Calculated properties

| Compound | Symmetry | Case | Theory | Remark | Result |
|---|---|---|---|---|---|
| Ca<sub>2</sub>Fe<sub>22</sub>O<sub>33</sub> | P1, triclinic | - | r2SCAN+U | - | mean Bader basin volume (Ca) 12.2 Å³; mean Bader basin volume (Fe) 8.5 Å³; mean Bader basin volume (O) 12.8 Å³ |
| Na3InCr2S6 | C2/m | - | HSE06 | - | computed least direct gap 2.87 eV |
| Ru<sub>5</sub>SnTi<sub>4</sub> | P4/mmm, tetragonal | - | PET-OMat-S (machine-learned potential) | - | volume 15 Å³/atom |
| Ga<sub>3</sub>PtSr(100) | I4mm, tetragonal | 10.9 Å film | r2SCAN+SOC | doubtful | density of states within about 0.2 eV of the Fermi level 0.474 states/eV per atom |
| Si<sub>2</sub>Sn<sub>2</sub>Y<sub>3</sub> | C2/m, monoclinic | - | r2SCAN | - | mean interband ε2 from 800 to 2500 nm 27 |
| CuNi<sub>2</sub>Y<sub>3</sub> | P4/mmm, tetragonal | - | PBEsol | - | lowest optical phonon at the zone centre (negative if imaginary) 62.87 cm⁻¹ |
| AgPb3Br6Cl2 | C2/m | - | r2SCAN+rVV10 | - | magnetisation 0.029 T; spin polarisation at Fermi level -47 % |
| Al<sub>3</sub>Na<sub>7</sub>O<sub>8</sub> | P-1, triclinic | conduction electrons | r2SCAN + SOC | - | Seebeck coefficient at 900 K (doping 1e+18 per cm³) -531 μV/K; Seebeck coefficient at 900 K (doping 1e+19 per cm³) -335 μV/K; Seebeck coefficient at 900 K (doping 1e+20 per cm³) -154 μV/K |
| Mn<sub>3</sub>NbPd<sub>12</sub> | P4/mmm, tetragonal | - | r2SCAN + SOC | - | magnetic anisotropy constant 0.044 MJ/m³; magnetic anisotropy energy 0.022 meV per magnetic atom; spin magnetisation 0.69 T |
| In<sub>2</sub>MgP<sub>2</sub> | P6<sub>3</sub>/mmc, hexagonal | - | r2SCAN | may be too low, without LO-TO splitting | highest phonon frequency 320 cm-1 |
| Nb<sub>6</sub>TiV | Cmmm, orthorhombic | - | r2SCAN | - | electrons per atom (filled shells, Ti 3d) 2.8; band centre from the Fermi level (filled shells, Ti 3d) -1.33 eV; electrons per atom (filled shells, Nb 4d) 4.3; band centre from the Fermi level (filled shells, Nb 4d) -1.73 eV; electrons per atom (filled shells, V 3d) 3.8; band centre from the Fermi level (filled shells, V 3d) -1.47 eV |
| HgMgSe<sub>2</sub> | Pna2<sub>1</sub>, orthorhombic | - | r2SCAN+rVV10 | - | mean electron effective mass 0.15 m_e |
| BiGaS3 | Ama2 | - | r2SCAN + SOC | - | undoped conductivity over relaxation time (900 K) 0.00039 ×10¹⁸ per Ω m s |
| strontium scandate | Fd-3m, cubic | - | r2SCAN | - | formation energy -3.6 eV/atom |
| Li<sub>2</sub>O<sub>6</sub>PuTl | R3, rhombohedral | - | r2SCAN | - | hole mass (in the ab plane) 2.7 m_e; hole mass (along c) 1.8 m_e |
| TiP-type hafnium phosphide | - | - | r2SCAN | - | volume 18 Å³/atom |
| diamond cubic silicon | - | Bi-Sb pair (Bi<sub>Si</sub>–Sb<sub>Si</sub>) | HSE06 | shallow levels aren't counted | highest stable charge 2 e; lowest stable charge 0 e |
| CsTeSe3 | P21/c | O on Se's site, site 4e at 0.12 0.6 0.47 | r2SCAN+rVV10 with HSE06 band edges | further charges may be stable | transition level above valence band (0/-2) 0.73 eV; transition level below conduction band (0/-2) 0.57 eV |
| Mo9Pt2Ag | P2/m | - | MS-B86bl | - | density of states within about 0.4 eV of the Fermi level 0.765 states/eV per atom |
| tetragonal arsenic pentoxide | - | - | r2SCAN shifted to the HSE06 gap | - | refractive index at 589 nm (across c) 1.84; refractive index at 589 nm (along c) 1.82 |
| C2/m CuAl(11-2) with a Pm-3n Nb<sub>3</sub>Pt(110) overlayer | - | - | r2SCAN+rVV10 | - | work of separation 4.39 J/m²; shortest distance across 2.49 Å; contact potential -0.57 eV |
| BFeO<sub>4</sub>Pb | Pnma, orthorhombic | - | r2SCAN+U | - | quadrupole coupling size (B) 2.51 MHz; highest NQR line (B) 1.26 MHz |
| ClMn<sub>2</sub>O<sub>6</sub>Sb<sub>3</sub> | P2/c, monoclinic | - | r2SCAN+U+rVV10 | - | sizes of spin moments (with spin-orbit coupling, Mn) 4.09 μB |
| CoNi<sub>2</sub>(001) | I4<sub>1</sub>/amd, tetragonal | 10.3 Å film | r2SCAN | - | mean distance to the nearest neighbour 2.421 Å; distance between the film's outermost nuclei 8.604 Å; shortest distance between two atoms 2.406 Å |
| PdSiV<sub>6</sub> | Pm-3, cubic | - | r2SCAN | - | shear modulus 91.9 GPa; Young's modulus 240 GPa; Poisson ratio 0.31; density 6.89 g/cm³; hydrostatic bulk modulus 206 GPa; universal anisotropy index 0.12 |
| Au<sub>5</sub>Cu | Pmmm, orthorhombic | - | HSE06 | - | volume 17 Å³/atom |
| Ca<sub>2</sub>O<sub>4</sub>Zr | Pbam, orthorhombic | - | an estimate of Ce³⁺'s light (PBEsol ΔSCF and a learned potential's force constants, scaled to measurement) | - | estimated energy of Ce³⁺'s 5d-4f emission 2.51 eV |
| Ca3N2 | Ia-3 | - | r2SCAN | - | mean Bader basin volume (Ca) 14.5 Å³; mean Bader basin volume (N) 24.6 Å³ |
| As<sub>4</sub>HfNi<sub>3</sub>PdTiZr | Pm, monoclinic | - | r2SCAN | - | electrons per atom (filled shells, Ni 3d) 8.9; band centre from the Fermi level (filled shells, Ni 3d) -2.31 eV; electrons per atom (filled shells, Pd 4d) 9.1; band centre from the Fermi level (filled shells, Pd 4d) -4.02 eV; electrons per atom (filled shells, As 4s) 1.6; band centre from the Fermi level (filled shells, As 4s) -12.31 eV |
| Mg<sub>2</sub>O<sub>4</sub>Pb | Imma, orthorhombic | - | r2SCAN | - | density 6.16 g/cm³; energy above competing phases 38 meV/atom; cohesive energy 4.61 eV/atom |
| P42/mnm TaO2(100) on Pnnm FeP2(001) | - | - | r2SCAN+rVV10 with HSE06 band edges | this method failed a lab check: a barrier's change between two metals on one substrate | electron barrier 1.03 eV; hole barrier 0.58 eV |
| ClH<sub>2</sub>LaSe<sub>2</sub> | P2<sub>1</sub>/m, monoclinic | - | r2SCAN shifted to the HSE06 gap | - | onset of direct absorption at 1 per μm 3.46 eV; computed onset above band gap 0.41 eV; onset of direct absorption at 10 per μm 3.99 eV; direct absorption at 589 nm 0.00 per μm; efficiency of an ideal solar cell 0.5 μm thick by direct absorption 1.3 % |